First-principles data

MgCd4Te5 (space group R3m) by r2SCAN + SOC -> r2SCAN+SOC band gap 1.18 eV
Sc2Pt4Al3 (space group Cmce) by r²SCAN -> optical absorption per unit volume of a small spherical particle in water between 400 and 700 nm 17 μm²/μm³, optical absorption per unit volume of a small spherical particle in water between 700 and 1350 nm 5.3 μm²/μm³
LaCuGa (space group C2/m) by r²SCAN -> real permittivity ε′ at 633 nm 2.1, ε2 at 633 nm 20
Be2SeS (space group I-42d), Be self-interstitial (Be_{i}) by HSE (remark: further charges may be stable) -> (0/2+) thermodynamic transition level above the valence band edge 2.80 eV, (0/2+) thermodynamic transition level below the conduction band edge 0.90 eV
TiAl3-type InPd3 by AM05 -> density of electronic states g(E) within roughly 0.2 eV on either side of the Fermi level 0.436 states/eV per atom, Fermi velocity averaged over the Fermi surface 6.034 10⁵ m/s
Sb2AsP (space group Pm) by r2SCAN+rVV10 -> average QTAIM charge of Sb 0.55 e, average QTAIM charge of As -0.45 e, average QTAIM charge of P -0.65 e
NbV2Ir3 (space group P4/mmm) by r²SCAN -> magnetic moment per atom 0.28 Bohr magnetons per atom
Cu2HgSiS2Se2 (space group Fmm2), (110) slab, slab thickness = 5.6 Å by r²SCAN -> mean nearest-neighbour distance 2.234 Å, height difference between the highest and lowest nuclei in the film 6.378 Å, closest atom–atom distance 2.057 Å
Y3Ir2Al9 (space group Immm) by r²SCAN -> worst-axis resistivity scaling figure of merit ρ0 × λ 39.2 ×10⁻¹⁶ Ω m²
Cu13Ge3WS16 (space group P-43n) by r²SCAN -> density of states at the Fermi energy including spin-orbit interaction 0.28 per eV per atom
YP3O9 (space group C222_1) by r²SCAN -> frequency of the highest phonon mode 1377 cm-1, highest LO phonon frequency at Γ 1371 cm-1, centroid of the phonon DOS 529 cm-1, Debye temperature ΘD based on the mean phonon frequency ⟨ω⟩ 1015 K, max. phononic bandgap width 130 cm-1, zero-point vibrational energy (ZPVE) 98.4 meV atom⁻¹
Sr2MgRh4Ge3 (space group P-4m2) by r²SCAN -> density of states at the Fermi level 0.39 per eV per atom
Pnma Ni2Si(001) on R-3c AlF3(01-12) by r2SCAN+rVV10 -> shortest nearest-neighbour distance across the interface 1.95 Å, interface dipole potential step ΔV -1.09 eV
PrFeSi (space group P4/nmm) by r²SCAN -> Pr 5d electron count per atom (filled states) 2.4, occupied Pr 5d band centre relative to EF -2.09 eV, Fe 3d electron count per atom (filled states) 6.8, occupied Fe 3d band centre relative to EF -2.55 eV, Si 3p electron count per atom (filled states) 3.1, occupied Si 3p band centre relative to EF -2.86 eV
ZrO2 (space group P42/nmc) by HSE -> V/N 11.2 A^3/atom [experiment: volume 11.16 Å³/atom (diffraction)]
HfFeSi3 (space group Pnma) by r²SCAN -> V/N 14.0 A^3/atom
CuZn3 (space group Pmmn) by r²SCAN -> ΔHf -0.09 eV per atom [experiment: CuZn3 (phase not stated): formation enthalpy -33.5 kJ/mol (298 K)]
TiAl(101) on Al2O3(100) (β-gallia structure) by r2SCAN+rVV10 (remark: this method failed a lab check: a work of adhesion's change between two substrates) -> reversible work per unit area to separate the interface into two free surfaces 0.820 J m⁻², work of adhesion Wad (at most 2γ_metal) 0.825 J m⁻², contact angle 127 °
Mg4IrCu2, thin (0001)-oriented layer, around 14 Å in thickness, indices relative to the ordered structure's axes by HSE -> work function Φ 3.41 eV
CoNiZnSn (space group F-43m) by r2SCAN + SOC -> total spin magnetisation (μ₀M_spin) 0.31 T
V4MnRu (space group P4/mmm) by SCAN -> density of electronic states g(E) within roughly 0.2 eV on either side of the Fermi level 0.586 states/eV per atom
ZrSSe (space group P21/m), +1.5% biaxial strain in the (100) plane, other dimensions held by optPBE-vdW -> wavenumber of the lowest-lying optical phonon at the Brillouin zone centre (negative if imaginary) 59.11 cm-1
NbBrCl3 (space group C2/m) by r2SCAN+rVV10 -> bulk modulus K 18 GPa
Mg8Pt2Ga (space group C2/m) by r²SCAN -> density of states at the Fermi level 0.29 per eV per atom